First-principles data

Crystal & Symmetry & observed & Method & Result \\
\hline
Zr4IrPd3 & Pm, No. 6 & - & r2SCAN & density of states at the Fermi level 0.70 per eV per atom \\
Au2O(TeO3)2 & Pba2 & - & r²SCAN+rVV10 & E_hull 117 meV per atom; E_coh 3.61 eV per atom; density 7.80 g cm⁻³; ΔHf (incl. SOC) -0.653 eV per atom \\
MgNi2O3(O2) & Cmcm & - & r²SCAN+U & elastic constant C44 11.5 GPa; elastic constant C55 68.7 GPa; elastic constant C66 13.6 GPa \\
FrOH·H2O & Cmc21 & - & r2SCAN & VB1–VB2 splitting 0.00 eV \\
Cu2HgGeS2Te2 & Fmm2, No. 42 & - & r2SCAN & frequency of the lowest Γ-point optical mode (negative values denote imaginary frequencies) 18.01 cm^-1 \\
Dy3ReO7 & C2221, No. 20 & - & r2SCAN & vibrational contribution to the free energy at 50 K 61 meV per atom; vibrational contribution to the free energy at 100 K 59 meV per atom; vibrational contribution to the free energy at 200 K 48 meV per atom; vibrational contribution to the free energy at 298 K 29 meV per atom; vibrational contribution to the free energy at 600 K -66 meV per atom; vibrational contribution to the free energy at 1000 K -247 meV per atom \\
Ba3Sr7Ga4 & C2/m, No. 12 & - & r2SCAN & elastic constant C11 29.5 GPa; elastic constant C12 15.1 GPa; elastic constant C13 13.4 GPa; elastic constant C22 32.7 GPa; elastic constant C23 13.7 GPa; elastic constant C33 24.4 GPa \\
trirutile magnesium bismuthate & - & optical gap = 1.8 eV (at an unstated temperature, on a degenerate n-type polycrystal), band gap = 1.61 eV (trirutile) & HSE06 & calculated lowest direct bandgap 1.04 eV; calculated band gap including spin-orbit coupling 1.09 eV; calculated Eg^dir (with SOC) 1.09 eV \\